First-principles data

## monoclinic Sr₆PdP (C2/m, #12)
r2SCAN+rVV10 results
net magnetization: 0.10 μB per atom

## tetragonal Rb₂TlNpF₈ (I-4m2, #119)
DFT (r2SCAN) results
net magnetization: 0.17 μB per atom

## Co2VGa (Fm-3m)
DFT (r2SCAN) results
net magnetization: 0.50 μB per atom
lab value: net moment 0.5 μB/atom (at 2 K, by magnetometry, on a single crystal)

## hexagonal Mn₂CoPo₃ (P6₃/mcm, #193)
DFT (r2SCAN) results
net magnetization: 0.00 μB per atom

## orthorhombic KHg₂F₇ (Cmmm, #65)
DFT (r2SCAN) results
net magnetization: 0.12 μB per atom

## triclinic Na₇Pr₁₆CuGeRu₇O₄₈ (P-1, #2)
hybrid DFT (HSE06) results
remark: 4f moments left out; the magnetic order is undecided
net magnetization: 0.03 μB per atom

## orthorhombic CrRh₄Ir (Cmmm, #65)
DFT (r2SCAN) results
net magnetization: 0.16 μB per atom

## tetragonal NiPd₄Pt₄ (I4/mmm, #139)
DFT (r2SCAN) results
net magnetization: 0.48 μB per atom